formula; symmetry; system; method; result; expt.
WFeP; Pnma; -; PET-OMat, harmonic (on a structure that the potential relaxed and DFT didn't); "first phononic band gap edge ratio from a machine-learned interatomic potential (upper/lower, 1 when there is no gap) 1.1; zero-point energy from a machine-learned potential 45.8 meV atom⁻¹; S_vib (298 K, MLIP) 76.8 J/(mol K); harmonic phonon heat capacity at 298 K calculated with a machine-learned potential 65.4 J/(mol K)"; -
Nowotny–Juza LiCdAs; -; -; PET-OMAD-S (machine-learned potential); "coefficient of linear expansion at 300 K averaged over the three principal axes 19.84 ×10⁻⁶ K⁻¹; heat-capacity-weighted average of the mode Grüneisen parameters at 300 K 1.524; heat capacity at 300 K under constant pressure 72.03 J/(mol K); entropy at 298.15 K 105.30 J/(mol K)"; -
LiCoBO3; P-1; -; PBEsol, harmonic; "top-to-bottom frequency ratio of the lowest-lying gap in the PBEsol phonon spectrum (1 when there is no gap) 1.11; phonon zero-point energy (ZPE) with the PBEsol functional 90.3 meV atom⁻¹; S_vib (298 K, PBEsol) 96.6 J/(mol K)"; -
TiNiH; Pmma; double counting: fixed, kelvin: 600; PBEsol+DMFT at 600 K with a fixed double counting; "minimum of the magnetic-ion character at the VBM and at the CBM (DMFT, 0 if gapless or if the gap is set by a wide band) 0.0 %; electronic heat capacity coefficient by DMFT 12.9 mJ/(mol K²)"; -
TaNb; Pm-3m; -; PBEsol with the coupling to phonons; Sommerfeld coefficient 13.27 mJ/(mol K²); Nb0.5Ta0.5 (alloy, Im-3m): Sommerfeld coefficient 6.53 mJ/(mol K²)
SrGaSiH; P3m1; -; DFT (PBEsol); "coefficient of linear expansion at 300 K averaged over the three principal axes 13.33 ×10⁻⁶ K⁻¹; heat-capacity-weighted average of the mode Grüneisen parameters at 300 K 1.177; heat capacity at 300 K under constant pressure 76.00 J/(mol K); entropy at 298.15 K 101.12 J/(mol K)"; -
In(SH)S; Pmn21; -; a learned potential, harmonic, on a structure that the potential relaxed and DFT didn't; "first phononic band gap edge ratio from a machine-learned interatomic potential (upper/lower, 1 when there is no gap) 1.11; zero-point energy from a machine-learned potential 82.8 meV atom⁻¹; S_vib (298 K, MLIP) 102.4 J/(mol K)"; -
NaZnAs; P4/nmm; -; PET-OMAD-S (machine-learned potential); "coefficient of linear expansion at 300 K averaged over the three principal axes 25.45 ×10⁻⁶ K⁻¹; heat-capacity-weighted average of the mode Grüneisen parameters at 300 K 1.500; heat capacity at 300 K under constant pressure 74.37 J/(mol K); entropy at 298.15 K 111.84 J/(mol K)"; -
monoclinic Ga2S3; -; -; PET-OMAD-S (machine-learned potential); "frequency of the lowest Γ-point optical mode (negative values denote imaginary frequencies) 69.85 1/cm; coefficient of linear expansion at 300 K averaged over the three principal axes 14.71 ×10⁻⁶ K⁻¹; heat-capacity-weighted average of the mode Grüneisen parameters at 300 K 0.790; heat capacity at 300 K under constant pressure 112.55 J/(mol K); entropy at 298.15 K 145.00 J/(mol K)"; heat capacity 112.6 J/(mol K) (monoclinic ordered metal-deficient zinc blende, powder, 298 K, Tian-Calvet and relaxation calorimetry), standard entropy 142 J/(mol K)
wurtzite ZnS; -; from an initial WZ structure; DFT (PBEsol); "frequency of the lowest Γ-point optical mode (negative values denote imaginary frequencies) 69.06 1/cm; coefficient of linear expansion at 300 K averaged over the three principal axes 6.473 ×10⁻⁶ K⁻¹; CTE perpendicular to c at 300 K 6.801 ×10⁻⁶ K⁻¹; linear thermal expansion coefficient parallel to the c axis at 300 K 5.818 ×10⁻⁶ K⁻¹; heat-capacity-weighted average of the mode Grüneisen parameters at 300 K 0.787; heat capacity at 300 K under constant pressure 45.20 J/(mol K)"; "linear thermal expansion coefficient 6.2 10⁻⁶/K (wurtzite 2H, 298 K, average coefficient); ZnS (phase not stated): Grüneisen parameter 0.75 (high-temperature value, thermal expansion), heat capacity 45.6 J/(mol K)"
Ag; Fm-3m; -; DFT (PBEsol); "coefficient of linear expansion at 300 K averaged over the three principal axes 16.66 ×10⁻⁶ K⁻¹; heat-capacity-weighted average of the mode Grüneisen parameters at 300 K 2.442; heat capacity at 300 K under constant pressure 25.31 J/(mol K); entropy at 298.15 K 41.21 J/(mol K)"; linear thermal expansion coefficient 19.2 10⁻⁶/K (fcc), Grüneisen parameter 2.38 (fcc, 293 K), heat capacity 25.3 J/(mol K) (fcc, 298 K), standard entropy 42.55 J/(mol K) (native silver, 298 K)
LiSc3C4; Immm; -; PBEsol, harmonic; "top-to-bottom frequency ratio of the lowest-lying gap in the PBEsol phonon spectrum (1 when there is no gap) 1.04; phonon zero-point energy (ZPE) with the PBEsol functional 77.7 meV atom⁻¹; S_vib (298 K, PBEsol) 121.6 J/(mol K)"; -